Experimental results

When C4H9FeN2O2S (C2/m, Z = 4, 173 K, diffraction) is measured, the unit cell volume is 805.6 Å³.
When MgCd3 (Ni3Sn type, P63/mmc, Z = 2) is measured, the unit cell volume is 169.4 Å³.
When Mg(OH)2 (CdI2 type, P-3m1, 5 atoms per cell) is measured, the unit cell volume is 41.01 Å³.
Researchers measured Hg2Te2O7 (Aea2, Z = 16, diffraction) and found that its unit cell volume is 2386 Å³.
When Li8IrO6 (Li8SnO6 type, R-3, hexagonal axes, 45 atoms per cell) is measured, the unit cell volume is 382.4 Å³.
Researchers measured Na3Si3SnO9F (C2/m, Z = 4, 273 K, diffraction) and found that its unit cell volume is 891.2 Å³.
Researchers measured YbPd2Si2 (tetragonal ThCr2Si2-type, I4/mmm, 10 atoms per cell, ceramic) and found that its unit cell volume is 165.4 Å³.
When TaB2 (hexagonal, P6/mmm, Z = 1) is measured, the unit cell volume is 26.64 Å³.
When PtP2 (Pa-3, Z = 4) is measured, the unit cell volume is 184.8 Å³.
Researchers measured Sr5Sn2As6 (Pbam, 26 atoms per cell, 150 K, diffraction) and found that its unit cell volume is 748.9 Å³.
Researchers measured MnP (Pnma, Z = 4, diffraction) and found that its unit cell volume is 98.74 Å³.
Researchers measured LiYb2InGe2 (Pnma, 24 atoms per cell, 200 K, diffraction) and found that its unit cell volume is 528.4 Å³.
When UH6C6O6 (Pnnm, 76 atoms per cell, 300 K, diffraction) is measured, the unit cell volume is 913.5 Å³.
When EuGa4 (I4/mmm, 10 atoms per cell) is measured, the unit cell volume is 206.5 Å³.
When SiO2 (Amm2, 168 atoms per cell, 298 K, diffraction) is measured, the unit cell volume is 3537 Å³.
When MnAs (hexagonal NiAs-type (alpha), P63/mmc, Z = 2, single crystal, 298 K, single-crystal X-ray diffraction) is measured, the unit cell volume is 68.28 Å³.